Computed values

cadmium platinum chloride (CdPtCl<sub>6</sub>) (P-31c) / r²SCAN+rVV10 / density-of-states mass of conduction electrons: 12 m_0 / N<sub>C</sub> (300 K): 1.1e+21 per cm³ / spacing of the two lowest CBs: 0.00 eV / effective hole mass: 3.1 m_0 / hole density-of-states effective mass: 9.1 m_0 / effective density of states at the valence band edge at 300 K: 6.9e+20 per cm³
cobalt manganese selenide (Co<sub>2</sub>MnSe<sub>4</sub>) (Fd-3m) / r2SCAN / formation energy: -0.48 eV/atom
Rb<sub>2</sub>SiTe<sub>3</sub> (C2/m) / r²SCAN with spin–orbit coupling / magnitude of the valence-band spin splitting: 0.00 meV / linear-in-k valence-band spin-splitting parameter: 0.00 eV Å / conduction-electron spin splitting: 0.00 meV / spin-splitting coefficient α for conduction electrons: 0.00 eV Å
ruthenium iridium fluoride (RuIrF<sub>6</sub>) (P312), absolute temperature 300 K / r2SCAN / percentage ratio of third-order to harmonic forces under classical thermal sampling: 17 / four-phonon percentage of the total scattering rate of heat-carrying phonons: 12 / wave-like tunneling share of κ<sub>L</sub> in percent: 2
strontium arsenide (SrAs) (P-6m2) / HSE06 / theoretical energy band gap: 0.51 eV
cesium strontium bromide (CsSr<sub>2</sub>Br<sub>5</sub>) (Immm) / r²SCAN+rVV10 / m<sub>e</sub>*: 0.57 m_0
intermetallic Ba<sub>6</sub>Pt<sub>2</sub>Cu (C2/m) / r²SCAN+rVV10 / elastic shear modulus: 6.1 GPa / elastic modulus: 15.8 GPa / negative ratio of transverse to axial strain: 0.30 / ρ: 5.25 g/cm³ / K: 12.1 GPa / universal anisotropy index A^U: 1.2
Ba2ZrVS6 (Fm-3m) / r2SCAN / electric field gradient V<sub>zz</sub> at Zr: 0.07 ×10²¹ V/m² / Zr quadrupolar asymmetry parameter η<sub>Q</sub>: 0.00
ZnSe(110) (F-43m)/AgIn<sub>5</sub>Se<sub>8</sub>(001) (P-42m) stack / r²SCAN+rVV10 with HSE06 band edges / barrier height for holes going from ZnSe to AgIn<sub>5</sub>Se<sub>8</sub>: -0.48 eV / barrier height for electrons going from AgIn<sub>5</sub>Se<sub>8</sub> to ZnSe: 0.68 eV
rhombohedral gallium fluoride / HSEsol / volume: 11.7 Å³ per atom; vs expt.: volume 11.77 Å³/atom (293 K, diffraction)
GeH on In2Se3-tet / r²SCAN+rVV10 / interlayer binding energy per unit area: 7.98 meV/Å^2 / separation between the two sheets: 2.717 Å / interface dipole (ID): 0.01 eV
intermetallic Hf<sub>4</sub>Ru<sub>5</sub>In (P4/mmm) / r2SCAN / electric field gradient V<sub>zz</sub> at In: -4.89 ×10²¹ V/m² / In quadrupolar asymmetry parameter η<sub>Q</sub>: 0.00 / In NQCC (absolute value): 91.3 MHz / frequency of the uppermost In NQR line: 15.2 MHz
Zn<sub>2</sub>AlPN<sub>4</sub> (I-4) / HSE06 / smallest HSE06 direct gap between the first and second conduction bands near the band edge (up to 5 eV): 0.02 eV
intermetallic CeTh<sub>3</sub>Bi<sub>4</sub> (Cmmm) / r²SCAN+rVV10 / magnetisation μ<sub>0M</sub>: 0.051 T / spin polarisation at the Fermi level: 14 %
SrCaCrNbO<sub>6</sub> (Pc) / r²SCAN+U / largest local spin moment inside an integration sphere: 2.38 Bohr magnetons / total energy of the lowest non-AM ordering minus that of the lowest AM ordering: -0.6 meV per magnetic atom
intermetallic CaLaMg<sub>6</sub> (Amm2) / r2SCAN / 11 component of the elastic stiffness tensor in Voigt notation: 74.3 GPa / 12 component of the elastic stiffness tensor in Voigt notation: 24.1 GPa / 13 component of the elastic stiffness tensor in Voigt notation: 12.9 GPa / 22 component of the elastic stiffness tensor in Voigt notation: 39.7 GPa / 23 component of the elastic stiffness tensor in Voigt notation: 30.3 GPa / 33 component of the elastic stiffness tensor in Voigt notation: 53.8 GPa
intermetallic CoPt<sub>12</sub>Sn<sub>3</sub> (P4/mmm) / r2SCAN / elastic shear modulus: 70.0 GPa / elastic modulus: 190 GPa / negative ratio of transverse to axial strain: 0.36 / ρ: 18 g/cm³ / K: 226 GPa / universal anisotropy index A^U: 0.10
YCoIrGe2 (I-4m2) / r2SCAN / ρλ along the worst axis: 23.0 ×10⁻¹⁶ Ω m²
Rb<sub>5</sub>LiO<sub>2</sub>Se (P4/mmm) / r²SCAN+rVV10 shifted to the HSE06 gap / n<sub>∞</sub>: 1.75 / electronic dielectric constant: 3.05 / index of refraction at 589 nm: 1.85 / birefringence in the long-wavelength limit: 0.015 / birefringence (λ = 589 nm): 0.032 / direct absorption edge (α = 1 μm⁻¹): 2.39 eV
Au2GeSe3 (Cmc21) / r²SCAN+D3(BJ) / direction-averaged hole mass m<sub>h</sub> (harmonic mean): 0.729 m_0
Rb<sub>2</sub>HgB<sub>9</sub>Se<sub>9</sub> (P-1) / r2SCAN / bulk modulus: 13 GPa
C18H8N2 (P21/c) / r²SCAN+rVV10 / ΔE<sub>hull</sub>: 477 meV per atom / crystal binding energy relative to isolated atoms: 5.62 eV/atom / ρ: 1.35 g/cm³
lead lanthanum protactinium oxide (PbLaPaO<sub>2</sub>) (I4mm) / r2SCAN / L* value: 69 / a*: -3 / CIE b*: -1 / C* (CIELAB color): 3
potassium bifluoride (R-3m) / HSE06 / theoretical energy band gap: 8.72 eV